Calculated properties

We ran PBE+D3(BJ) on 2H-AlN and found that its calculated band gap is 4.2 eV. In the lab, it shows a band gap of 6.1 eV. We ran PBE0@PBE on brucite MgH<sub>2</sub>O<sub>2</sub> (space group P-3m1, trigonal) ([11-20]–[1-100] shear strain: +1.2%) and found that its calculated band gap is 7.3 eV. We ran GW (G0W0@PBE) on zinc-blende BN and found that its calculated band gap is 6.1 eV. In the lab, BN (F-43m) shows a band gap of 6.4 eV (zincblende, 300 K, indirect). We ran r²SCAN+rVV10 on monoclinic Sc<sub>2</sub>HfSe<sub>4</sub> (space group C2/m, monoclinic) and found that its calculated band gap is 0.0 eV. When the (010) monoclinic GeSi<sub>2</sub>N<sub>4</sub> surface (space group P2<sub>1</sub>/m, monoclinic) (slab thickness = 4.4 Å) is calculated with HSE06@PBE, the calculated band gap is 1.9 eV. We ran PBEsol on fluorite-type PtSn<sub>2</sub> (uniaxially strained by -1.5% along [111]) and found that its calculated band gap is 0.0 eV. We ran r²SCAN+rVV10 on CaTh3Ni4 (space group Pmmn) (no spin) and found that its calculated band gap is 0.0 eV. When monoclinic Li<sub>4</sub>Sr<sub>3</sub>Si<sub>2</sub>N<sub>6</sub> (space group C2/m, monoclinic) is calculated with HSE06, the calculated band gap is 3.1 eV. When TaTiSi2 (space group Cmmm) (on the lattice of ZrTiSi2) is calculated with LAK, the calculated band gap is 0.0 eV. We ran PBE on ZnO (space group F-43m) (at 2 GPa) and found that its calculated band gap is 0.7 eV. Experiment gives ZnO (zinc blende, F-43m) at ambient pressure a band gap of 3.27 eV. We ran r²SCAN+rVV10 on Rb2AsCl5 (space group I4mm) and found that its calculated band gap is 3.4 eV. When SrGaSiH (space group P3m1) (-1% biaxial strain in the (0001) plane) is calculated with PBEsol, the calculated band gap is 0.3 eV. When hexagonal Ti (space group P6/mmm, hexagonal) is calculated with revTPSS, the calculated band gap is 0.0 eV. Experimentally, Ti (P63/mmc) has a band gap of 0 eV (a metal, no gap). We ran HSE06 on tetragonal LiZnInP<sub>2</sub> (space group P-4m2, tetragonal) and found that its calculated band gap is 1.7 eV. When tetragonal HfCl<sub>2</sub>F<sub>2</sub> (space group I4/mmm, tetragonal) is calculated with r²SCAN+rVV10, the calculated band gap is 3.6 eV. We ran HSE06 on zinc-blende AlP (space group F-43m, cubic) (pressurized to 6 GPa) and found that its calculated band gap is 2.2 eV. In the lab, AlP (F-43m) at ambient pressure shows a band gap of 2.5 eV (4 K, excitonic edge of the indirect gap).